In the lab, Zr3Au (Pm-3n) shows a volume of 20.64 Å³/atom (diffraction). When A15 Zr3Au is calculated with DFT-LDA, the mean atomic volume is 19.7 Å^3/atom. We ran DFT (r2SCAN) on Rh7Zn in No. 225 and found that its average QTAIM charge of Rh is -0.09 e and its average QTAIM charge of Zn is 0.61 e. We ran DFT (r2SCAN) on Y2Pd3PtAl2 in P3m1 and found that its imaginary part of the interband dielectric function at 3 eV is 9.8 and its imaginary part of the interband dielectric function at 5 eV is 5.9. We ran r2SCAN and HSE06 on alpha-Cu(NO3)2 and found that its strongest infrared line wavenumber is 1282 cm-1, its IR intensity of the most intense mode is 1897 km/mol, its sum of IR intensities is 5147 km/mol and its maximum polar LO phonon wavenumber is 1548 cm-1. We ran hybrid DFT (HSE06) on V2Si2O7 in No. 2 and found that its computed band gap is 3.24 eV. We ran DFT (r2SCAN) on Ba4AmIr3O12 in C2/m and found that its minimum iridium–oxygen bond distance d_min is 1.96 Å, its minimum americium–oxygen bond distance d_min is 2.18 Å and its minimum barium–oxygen bond distance d_min is 2.73 Å. When Y5PtTe4 in I4/mmm is calculated with r2SCAN+rVV10, the free-carrier plasma frequency is 2.96 eV, the Fermi velocity vF (rms) is 4.53 ×10⁵ m/s, the product of electrical resistivity ρ and carrier mean free path λ is 27.8 ×10⁻¹⁶ Ω m², the ħω_p,min is 1.35 eV, the highest plasma frequency ωp in any direction is 3.50 eV and the ρλ product along the best axis is 20.6 ×10⁻¹⁶ Ω m². We ran r2SCAN+rVV10 on Sc4Te5Se in No. 12 (temperature: 600 K) and found that its κph is 1.4 W m-1 K-1, its lattice thermal conductivity κ_pure of isotopically pure material is 1.4 W m-1 K-1, its lattice thermal conductivity at a grain size of 100 nm is 1.1 W m-1 K-1, its lattice component of thermal diffusivity is 0.94 mm²/s, its volumetric specific heat at constant volume is 1.44 MJ/(m³ K) and its heat-capacity-weighted anharmonic linewidth-to-frequency ratio in percent is 4.1. We ran derived from AMSET without the carriers' screening of phonons (r2SCAN's bands fitted to HSE06's, with spin-orbit coupling), and from the phonons' Boltzmann equation (r2SCAN+rVV10) on AgZn2GaS4 in No. 82 (temperature: 300) and found that its maximum p-type thermoelectric figure of merit at 600 K (κL scaled from 300 K) is 0.293. We ran DFT (r2SCAN) on ScSi in Pnma and found that its scandium electric field gradient (Vzz) is 0.52 ×10²¹ V/m², its asymmetry parameter η of the Sc EFG tensor is 0.86, its abs(CQ) for Sc is 2.79 MHz, its maximum scandium nuclear quadrupole resonance (NQR) frequency is 0.550 MHz, its silicon electric field gradient (Vzz) is -2.11 ×10²¹ V/m² and its asymmetry parameter η of the Si EFG tensor is 0.54. We ran r2SCAN+U on La4FeGa3O12 in No. 2 and found that its single-crystal elastic constant C44 is 99.3 GPa, its single-crystal elastic constant C55 is 101 GPa, its single-crystal elastic constant C66 is 75.7 GPa, its single-crystal elastic constant C14 is -0.5 GPa, its single-crystal elastic constant C15 is 0.2 GPa and its single-crystal elastic constant C16 is 0.9 GPa. When SrH2BrF8 in No. 2 is calculated with DFT (r2SCAN), the net spin moment is 0.00 μ_B/atom.